Simulation summary

compound, symmetry, system, theory, result, measured
Bi9I2, "P2_1/m, no. 11", -, r2SCAN+rVV10, volume per atom 37.1 Å3/atom, volume = 36.59 Å³/atom (diffraction)
TaTiGe2Si2, "C2, no. 5", -, r2SCAN, resistivity ρ at 300 K 15.5 μΩ-cm, -
ScTaN, "P4/nmm, no. 129", "(001)-oriented surface, slab: large", RPBE, DFT-RPBE adsorption energy E_ads of O 0.92 eV, -
Mg2CrN3, C2/c, on the lattice of Mg2WN3, HSE06, maximum site-projected spin moment 1.073 Bohr magnetons, -
LaB2C2, P4/mbm, "neutral B vacancy, B-rich", r2SCAN, ΔE_f without atomic relaxation 4.76 eV, -
TiPdNiSn, F-43m, "(110) surface, 11.0 Å film", r2SCAN+rVV10, electron work function 4.53 eV, -
TiGe2N4, "R-3, no. 148", -, r2SCAN, magnetic moment per atom 0.00 μB per atom, -
Y8RhPd2, "C2/m, no. 12", -, r2SCAN, avg. Bader vol. (Y) 21.0 Å^3; avg. Bader vol. (Rh) 43.2 Å^3; avg. Bader vol. (Pd) 38.7 Å^3, -